Computed values

r2SCAN predicts that MnNiRhSn (space group I-4m2) has a shear modulus of 58.2 GPa, an E-modulus of 156 GPa, a Poisson's ratio (μ) of 0.34, a density ρ of 9.54 g/cm³, an incompressibility K of 162 GPa and a universal elastic anisotropy (A$_U$) of 2.3. r2SCAN gives Rh$_5$PdIn$_6$ (space group Cmmm) an In 5p orbital occupancy per atom of 2.0 and an occupied In 5p band centre relative to E$_F$ of -4.22 eV. r2SCAN gives AcPt2Si2 (space group P4/nmm) an average net Bader charge per Ac atom of 1.79 e, an average net Bader charge per Pt atom of -1.48 e and an average net Bader charge per Si atom of 0.58 e. r2SCAN gives Sr2InF7 (space group P21/c) a bulk modulus B$_0$ of 74 GPa. r2SCAN predicts that strontium pyrotantalate (Sr$_2$Ta$_2$O$_7$) (space group C2/m) (T/K = 300) has a wavenumber below which vibrational modes carry 50% of the heat current of 40 cm-1 and a wavenumber below which vibrational modes carry 90% of the heat current of 209 cm-1. r2SCAN predicts that La2IrIn8 (space group P4/mmm) has a plasma frequency along the a axis of 5.1 eV and a plasma frequency ω$_p$ along c of 3.1 eV. r2SCAN+rVV10 predicts that C11H21N3 (space group Cc) has a hole eff. mass (b direction) of 14 mₑ and a hole eff. mass (9° from c) of 16 mₑ. r2SCAN+rVV10, against HSE06's band edges gives the N interstitial in MgHg$_2$Cd$_2$Se$_5$ (space group I-4m2) a depth of the donor charge transition level from the CBM of 0.52 eV and a deepest defect energy level (above the VBM or below the CBM, whichever is closer) of 0.46 eV. r2SCAN+rVV10 shifted to the HSE06 gap predicts that Rb2PdBr2Cl2 (space group Cmmm) has a RI at 589 nm (along a) of 1.95, a refractive index for 589 nm light polarised parallel to the b-axis of 1.85 and a refractive index along the c axis at 589 nm of 1.64. r2SCAN+rVV10 predicts that RbTlSe$_3$ (space group Cmc2$_1$) has a heat of formation of -0.6 eV atom⁻¹. r2SCAN+U predicts that Ba$_2$VF$_8$ (space group C2/m) has a Θ$_{CW}$ of -1.0 K. r2SCAN+rVV10 gives TiSi(110) on Ta$_5$Ge$_3$(110) a work of interfacial separation of 4.25 J/m^2, a minimum interfacial distance of 2.52 Å and a contact potential of -0.00619 eV. r2SCAN predicts that Mg2ZrPt9 (space group P4/mmm) has a heat of formation of -0.8 eV atom⁻¹. HSE06 gives ZrVO4 (space group P2/c) a maximum absolute local magnetic moment on V (atomic-sphere integration) of 0.77 μ_B. r2SCAN+U gives FeTiSbO$_6$ (space group P4$_2$nm) a CBM effective mass of 2.40 mₑ. r2SCAN+rVV10 predicts that RbI(110) on CdTe(110) has a work of interfacial separation of 0.20 J/m^2, a minimum interfacial distance of 2.92 Å and an interface dipole potential of -0.61 eV. r2SCAN predicts that americium(III) chloride (AmCl$_3$) (space group P6$_3$/m) has an effective hole mass parallel to the ab plane of 5.0 mₑ and a hole effective mass along [001] of 2.3 mₑ. MACE-MPA-0 (machine-learned potential) predicts that MgLa2TiO6 (space group R-3) has a minimum optical phonon frequency ω$_{min}$ at the Γ point (imaginary modes negative) of -38.67 cm-1. r2SCAN predicts that kesterite-type CZTS (+2% axial strain in the [001] direction) (remark: without LO-TO splitting) has a top zone-centre optical mode of 343 cm-1. In the lab, unstrained Cu2ZnSnS4 (I-4) shows a highest zone-centre phonon of 352 cm⁻¹ (single crystal, polarised Raman scattering). HSE06 gives Ti-site Re in TiO$_2$ glass (remark: this method failed its lab check; a learned potential made the glass; the carrier often lies away from the defect) a SD of the (0/-1) level above E$_V$ over sites of 0.15 eV. r2SCAN gives Sr2Rh2CuGe3 (space group Amm2) a Ge 4p orbital occupancy per atom of 3.2 and an occupied Ge 4p band centre relative to E$_F$ of -2.90 eV. r2SCAN + SOC gives p-type carriers in Ca$_2$NbN$_3$ (space group C2/c) a thermopower S with 1e+18 carriers/cm³ at 300 K of 457 uV/K, a thermopower S with 1e+19 carriers/cm³ at 300 K of 263 uV/K, a thermopower S with 1e+20 carriers/cm³ at 300 K of 102 uV/K and a thermopower S with 1e+21 carriers/cm³ at 300 K of 26 uV/K. HSE06 + SOC predicts that p-type carriers in Ga$_2$GeSe (space group I-42d) has a peak relaxation-time-normalized power factor at 300 K of 15 ×10¹⁰ W/(m K² s), a peak relaxation-time-normalized power factor at 600 K of 44 ×10¹⁰ W/(m K² s) and a peak relaxation-time-normalized power factor at 900 K of 74 ×10¹⁰ W/(m K² s). r2SCAN+U+rVV10 predicts that cesium chromium trichloride (CsCrCl$_3$) (space group C2/c) has a heat of formation of -1.8 eV atom⁻¹.